* V6C5 (P3112): PBEsol electrical resistivity along the a axis at 300 K 48 uOhm cm, resistivity parallel to c at 300 K 85 uOhm cm
* GdRu2Ge2 (No. 139): PBEsol electrical resistivity along the a axis at 300 K 29 uOhm cm, resistivity parallel to c at 300 K 14 uOhm cm
* rutile IrO2: PBEsol+SOC electrical resistivity along the a axis at 300 K 11 uOhm cm, resistivity parallel to c at 300 K 17 uOhm cm; vs experiment: resistivity 28 μΩ cm (rutile, single crystal, in the basal plane, 300 K, resistivity), resistivity 49 μΩ cm (rutile, single crystal, along c, 300 K, resistivity)